ThCr2Si2-type BaRu2As2 [I4/mmm], on the lattice of BaMn2As2 by LDA (VWN) → N(E) within ~0.2 eV of E$_{F}$ 0.480 states/eV per atom
K$_{2}$BaO$_{4}$ [I4/mmm] by derived from G0W0@HSE06 → one-shot GW bandgap correction ΔE$_{g}$ on top of HSE06 1.17 eV
Zn$_{2}$La$_{2}$AsSbO$_{2}$ [P4mm] by PET-MAD-S 1.6 (machine-learned potential) → modulus of rigidity (Hill average) 29.50 GPa, polycrystalline Young's modulus (Hill) 76.87 GPa, single-crystal elastic constant C11 138.4 GPa, single-crystal elastic constant C12 35.44 GPa, single-crystal elastic constant C13 45.11 GPa, single-crystal elastic constant C33 75.95 GPa
Ni$_{7}$Mg$_{2}$ [C2/m] by DFT (r2SCAN) → rigidity modulus 71 GPa, Young's modulus (Y) 183 GPa
platinum disulphide [R-3m] by r2SCAN+rVV10 → average second-order on-site IFC of Pt atoms 353 N/m, average second-order on-site IFC of S atoms 180 N/m
AcNiZn [P-6m2] by DFT (r2SCAN) → bare conduction-electron plasma energy E$_{p}$ 4.81 eV, lowest of the three principal unscreened plasma energies 4.05 eV, lowest plasmon energy ħω_pl 11.71 eV, localized surface plasmon resonance quality factor −ε$_{1}$/ε$_{2}$ at 633 nm 0.55, solar absorptance α$_{s}$ (opaque) 32 %, VLT (10 nm film) 23 %
ULaKS$_{4}$ [Imma] by r2SCAN+rVV10 → mean Bader charge on potassium atoms 0.83 e, mean Bader charge on lanthanum atoms 1.94 e, mean Bader charge on uranium atoms 2.15 e, mean Bader charge on sulfur atoms -1.23 e
CsYZnTe3 [Cmcm] by r2SCAN+rVV10 → effective mass of holes in the a direction 0.19 m_0, effective hole mass along the crystallographic c axis 1.3 m_0, hole effective mass along the b axis 2.4 m_0
V$_{11}$Ge$_{8}$ [Pnma] by DFT (r2SCAN) → d ln M/d ln V 7.71, modulus of hydrostatic compression 129 GPa
UTm$_{6}$O$_{12}$ [R-3], $\mathrm{Zr_{Tm}}$ by r2SCAN with HSE06 band edges (remark: further charges may be stable; Its formation energy is below zero at every Fermi level, so either the crystal takes up this defect in bulk, or a competing phase that would limit it isn't listed) → unpaired electron count excluding 4f shells at charge +1 0.00, unpaired electron count excluding 4f shells at charge 0 1
ordered Hf$_{0.5}$Ti$_{0.5}$Se$_{2}$ [Pmn2$_{1}$] by GAM (remark: doubtful: the gap is so narrow that the bands may be inverted) → average electron effective mass 0.63 m_0
Ag$_{2}$OF$_{2}$ [C2/m] by r2SCAN+SOC → MAE density 0.11 MJ/m³, magnetic anisotropy energy (MAE) 0.051 meV per magnetic atom
InGaSb$_{2}$(100) [zincblende (110)]/SnSe(010) (Cmcm) stack by r2SCAN+rVV10 with HSE06 band edges → valence band offset of the film with respect to the substrate 0.328 eV, conduction band offset of the film with respect to the substrate -0.0493 eV
SnSe$_{3}$ [P4/nmm] by DFT-LDA (remark: doubtful) → N(E) within ~0.2 eV of E$_{F}$ 0.378 states/eV per atom
CdGaSbTe [Pmn21], (100) surface, against: TiO2 by band alignment (HSE06, as a correction to r2SCAN+rVV10) → CBO vs rutile TiO$_{2}$ (HSE06) 1.04 eV, hole barrier Φ$_{h}$ from rutile TiO$_{2}$ at the HSE06 level -3.18 eV, HSE06 barrier height min(Φ$_{e}$, Φ$_{h}$) from TiO$_{2}$ (rutile) -3.18 eV
rock-salt HgSe [Fm-3m], started as I4/mmm by optB88-vdW → V/N 24.9 Å³/atom; vs lab value: HgSe (F-43m): volume 28.15 Å³/atom (diffraction)
Si$_{3}$C [Imm2], -4.5% (001) biaxial strain, out-of-plane dimension fixed by DFT (PBEsol) → N(E) within ~0.2 eV of E$_{F}$ 0.260 states/eV per atom, ΔE vs. the undeformed cell 48.02 meV atom⁻¹, average in-plane stress (σ$_{xx}$ + σ$_{yy}$)/2 (tensile > 0) -12.42 GPa
Y2ZnGa3 [Fmmm] by DFT (r2SCAN) → mean imaginary part of the interband dielectric function from 800 to 2500 nm 18
Tl$_{2}$MgC$_{2}$O$_{6}$ [R-3] by r2SCAN+rVV10 shifted to the HSE06 gap → zero-frequency electronic refractive index 1.94, high-frequency dielectric constant ε$_{∞}$ 3.76, refractive index at 589 nm 2.00, birefringence Δn at long wavelengths 0.180, 589 nm birefringence 0.203, Abbe number 21
trithorium tetranitride [R-3m] by MACE-MPA-0 (a learned potential that was trained on PBE), at its own relaxed structure and not DFT's → heat of formation -1.62 eV atom⁻¹; vs lab value: formation enthalpy -309 kcal/mol (298 K)
Nd4Mg3Co2 [P2/m] by DFT (r2SCAN) → mean atoms-in-molecules (AIM) basin volume for Nd 26.6 Å3, mean atoms-in-molecules (AIM) basin volume for Mg 25.0 Å3, mean atoms-in-molecules (AIM) basin volume for Co 26.2 Å3
In2Te5(II) [C2/c] by r2SCAN+rVV10 → interlayer sliding barrier 4.25 meV Å⁻²
AuNi$_{2}$Ca$_{2}$ [Immm] by DFT (r2SCAN) → mean atoms-in-molecules (AIM) basin volume for Ca 13.9 Å3, mean atoms-in-molecules (AIM) basin volume for Ni 19.8 Å3, mean atoms-in-molecules (AIM) basin volume for Au 28.7 Å3
Ga3AlP4 [P-43m], at 600 K by DFT (r2SCAN) → cubic anharmonic force as a percentage of the harmonic force at classical thermal displacements 21, 4ph percentage of the scattering rate of heat-carrying modes 16, tunnelling contribution as a percentage of thermal conductivity 1